Simulation summary

[optB86b-vdW] MnFe2Si (space group Fm-3m): net magnetic moment μ = 0.75 Bohr magnetons per atom; vs measured: saturation moment per atom = 0.4625 μB (2 K, spontaneous magnetization)
[r²SCAN+U] LiFe(HPO3)2 (space group I-42d, No. 122): band-gap shift per unit pressure = 12.8 meV/GPa, computed band gap volume deformation potential = -0.64 eV, computed hydrostatic deformation potential of the lowest direct gap (dE/d ln V) = -0.65 eV, normalized volume derivative of the magnetic moment, (V/M)(dM/dV) = 0.00, bulk modulus (K) = 49.7 GPa
[r2SCAN] Sr2Mg2Pd (space group C2/c, No. 15): unscreened Drude plasma energy = 3.17 eV, lowest bare plasma energy over all polarisations = 2.48 eV, first (lowest) plasmon energy = 8.26 eV, plasmonic FOM (−Re ε/Im ε) at 633 nm = 1.1, solar absorptance of an opaque sample = 32 %, VLT (10 nm film) = 47 %
[r2SCAN] ordered Mg0.8Zn0.2O (space group C2/m, No. 12), (1 0 1) surface plane: surface energy per unit area = 1.04 J/m^2
[r2SCAN] YHfRu2 (space group Fm-3m, No. 225): Y 4d projected DOS at the Fermi level (states/eV per Y atom) = 0.26, Hf 5d projected DOS at the Fermi level (states/eV per Hf atom) = 0.32, Ru 4d projected DOS at the Fermi level (states/eV per Ru atom) = 0.31
[r²SCAN+U and HSE06] CsMnF4 (space group P4/n, No. 85): maximum polar-mode LO frequency ωLO = 687 cm⁻¹
[HSE06 + spin-orbit coupling] SrLaAuTe2Se (space group Cmcm): equilibrium electron-hole pair density of the undoped crystal at 900 K = 1.6e+16 cm^-3
[r2SCAN] Sr2Ag7Al3 (space group P2/m, No. 10): modulus of rigidity = 32.5 GPa, elastic modulus = 84.6 GPa, Poisson's ratio σ = 0.30, ρ = 6.71 g/cm^3, bulk modulus (K) = 70.7 GPa, AU = 0.10